Simulation summary

Formula	Symmetry	System	Theory	Atomic volume [Å3/atom]	measured
Sr2MgP2	Cmc21	-	r2SCAN+rVV10	26.6	-
intermetallic BaRhSn4	Pmma, orthorhombic	-	DFT-r2SCAN	28.1	-
sulvanite-type Cu3VTe4	-	-	r2SCAN+rVV10	25.1	-
MgZr6Zn2	C2/m	-	DFT-r2SCAN	20.9	-
CuZnGaS3 (copper zinc gallium sulfide)	P21, monoclinic	-	DFT-r2SCAN	18.9	-
Co2GaF7 (cobalt gallium fluoride)	C2221, orthorhombic	-	r2SCAN+U	11.4	-
BiBr2I	P63/mmc, hexagonal	-	DFT-PBEsol	32.2	-
PdCo3SiGe3	Cm, monoclinic	under biaxial strain of -1.6% in the (100) plane	DFT-HSE06	13.1	-
intermetallic ScTaZn4	P63mc, hexagonal	-	DFT-PBEsol	15.2	-
Cu4MoO5	Cm	no spin	DFT-r2SCAN	13.3	-
Cu4Mo5O17 (copper molybdenum oxide)	P-1, triclinic	-	r2SCAN+U+rVV10	12.0	volume = 12.15 Å³/atom (diffraction)
intermetallic Ti2MnFe3	R-3m, rhombohedral	-	DFT-r2SCAN	13.5	-
CaFeCoSi2	I-4m2	-	PET-OMat-S (machine-learned potential)	15.3	-
ScGaTe3 (scandium gallium telluride)	Cmc21, orthorhombic	-	r2SCAN+rVV10	31.1	-
ZrF4	Ccce	-	r2SCAN+rVV10	12.0	ZrF4 (P42/m): volume = 12.04 Å³/atom (293 K, diffraction)
ZnHfN	Pmma	-	DFT-r2SCAN	12.4	-